| Compound | Symmetry | System | experiment | Functional | Remark | Result |
|---|---|---|---|---|---|---|
| Na4CdAs2 | R-3m, No. 166 | - | - | GW (G₀W₀@r2SCAN) | - | calculated minimum direct band gap 1.588 eV |
| PbSb2O6-type SrSb2O6 | P-31m | - | band gap 5.0 eV (powder, optical) | DFT-HSE06 | - | calculated energy band gap 4.8 eV |
| Heusler YPd2Sb | - | - | - | DFT-r2SCAN | - | density of states at the Fermi energy 0.29 per eV per atom |
| Y7InSe5 | Cmcm, No. 63 | - | - | r2SCAN+rVV10 | - | Vzz(In) 6.58 ×10²¹ V/m²; electric field gradient asymmetry η at the indium nucleus 0.21; absolute value of eQV_zz/h at the indium nucleus 123 MHz; highest NQR transition frequency for In 20.4 MHz |
| ZnMoN2 | P6_3mc, No. 186 | - | - | DFT (LDA) | - | near-Fermi-level density of states (DOS, window half-width ≈ 0.2 eV) 0.030 states/eV per atom |
| film of Cr(110) on ruthenium diboride-structured RuB2(210) | - | - | - | r2SCAN+rVV10 | this method failed its lab check | ideal work of separation 3.73 J/m^2; work of adhesion (lesser of the work of separation and twice the metal surface energy) 3.73 J/m^2; Young's contact angle 79 degrees |
| Zr3Ru4In | R-3m, No. 166 | - | - | DFT-r2SCAN | - | ħω_p (intraband, unscreened) 3.98 eV; lowest unscreened intraband plasma energy over electric-field directions 3.89 eV; lowest bulk plasmon energy 13.39 eV; solar energy absorption of an opaque layer 47 %; visible light transmission (VLT) through a 10 nm film 18 %; width of the hyperbolic region 0.00 eV |
| Zr2Re7N14 | Amm2, No. 38 | - | - | DFT-r2SCAN | - | magnetization M 0.0 μB per atom |
| ScxHf1−xAl3 (x = 0.75) | Pm-3m, No. 221 | random alloy | - | DFT-r2SCAN | - | mean Sc–Al NN distance 2.88 Å; mean Hf–Al NN distance 2.88 Å |
| C13H13NO3S | P2_1, No. 4 | - | - | r2SCAN+rVV10 | - | effective mass of holes in the b direction 7.2 m_0; a-axis hole effective mass 11 m_0 |
| Zn2GeAs3 | Cc, No. 9 | - | - | DFT-r2SCAN | - | average QTAIM charge of Zn 0.53 e; average QTAIM charge of Ge 0.50 e; average QTAIM charge of As -0.52 e |
| KAlSn5 | C2, No. 5 | - | - | r2SCAN+rVV10 | - | atomic volume 32 Å3/atom |
| Co2FeAl | P4/mmm, No. 123 | - | - | r2SCAN+SOC | - | orbital moment of Co for c-axis magnetisation 0.031 μB |
| Zr3CuAu2Al3 | P-62m, No. 189 | - | - | DFT-r2SCAN | - | absolute value of eQV_zz/h at the copper nucleus 1.66 MHz; highest NQR transition frequency for Cu 0.829 MHz; Vzz(Al) -1.06 ×10²¹ V/m²; electric field gradient asymmetry η at the aluminum nucleus 0.43; absolute value of eQV_zz/h at the aluminum nucleus 3.75 MHz; highest NQR transition frequency for Al 1.09 MHz |
| Nb3Rh(100) surface | Pm-3n, No. 223 | terminated by a half layer of Nb, with Nb2Rh beneath | - | DFT-r2SCAN | - | work function φ 4.1 eV |
| SrPd2InGa | P4/nmm | - | - | DFT-r2SCAN | - | Drude plasma energy ħΩ_p 5.13 eV; root-mean-square Fermi velocity 6.81 ×10⁵ m/s; ρ·λ 13.3 ×10⁻¹⁶ Ω m²; minimum plasma energy ħω_p 4.35 eV; ħω_p (max) 5.48 eV; resistivity scaling figure of merit ρλ for the best axis 11.2 ×10⁻¹⁶ Ω m² |
| Tl2YScS4 | P2/m, No. 10 | - | - | r2SCAN+rVV10 | - | atomic volume 24 Å3/atom |
| AgBi2RhO6 | R3, No. 146 | holes | - | r2SCAN+SOC | The undoped crystal's own electrons and holes change the coefficient by 10 μV/K or more up to 10¹⁹ per cm³ at 300 K, up to 10²⁰ at 600 K and up to 10²¹ at 900 K, and the second set's often at heavier doping and lower temperature too. Those values, of which some even have their sign reversed, hang on the gap, and on giving electrons and holes the same relaxation time. r2SCAN usually makes a gap too narrow. HSE06 gives these bands a gap of 0.86 eV | thermopower S with 1e+18 carriers/cm³ at 600 K -110 μV K⁻¹; thermopower S with 1e+19 carriers/cm³ at 600 K -80 μV K⁻¹; thermopower S with 1e+20 carriers/cm³ at 600 K 176 μV K⁻¹; thermopower S with 1e+21 carriers/cm³ at 600 K 166 μV K⁻¹ |
| HfSiO4 | I4_1/amd, No. 141 | Ti_Hf-V_Hf associate | - | DFT-HSE06 | - | pairing energy (energy cost of separating the pair) for Ti_Hf^0 + V_Hf^0 ⇌ (Ti_Hf–V_Hf)^0 0.69 eV; pairing energy (energy cost of separating the pair) for Ti_Hf^0 + V_Hf^2- ⇌ (Ti_Hf–V_Hf)^2- 0.62 eV |
| InSiO3 | P-31m, No. 162 | - | - | PET-OMAD-S (machine-learned potential) | - | atomic volume 14 Å3/atom |
| HfGeO4(010) surface | P2_12_12, No. 18 | slab thickness = 10.0 Å | - | MACE-MPA-0 (machine-learned potential) | - | surface energy per unit area 1.1 J/m^2 |
| Zn2P2S6 | P-1 | - | - | r2SCAN+rVV10 | - | hydrostatic pressure coefficient of the energy gap -89.5 meV/GPa; calculated ∂Eg/∂(ln V) 1.94 eV; calculated direct-gap volume deformation potential aV 2.01 eV; hydrostatic bulk modulus 21.7 GPa |
| BaAu11Al | C2/m, No. 12 | - | - | DFT-r2SCAN | - | density of states at the Fermi energy 0.26 per eV per atom |
| TiRuTe | F-43m, No. 216 | - | - | DFT-r2SCAN | - | highest longitudinal-optic (LO) polar mode frequency 302 cm⁻¹ |